Values from experiment

Experiments find that C10H14KO17Tb (Cmc21, Z = 4, 293 K, diffraction) has a conventional cell volume of 1694 Å³. Experiments find that AuNa2 (CuAl2 type, I4/mcm, Z = 4) has a conventional cell volume of 303.8 Å³.